Calculated properties

trigonal YOF | r²SCAN | formation enthalpy: -4.21 eV atom⁻¹; vs measured: formation enthalpy -1235 kJ/mol (powder, 298 K, oxide melt drop solution calorimetry)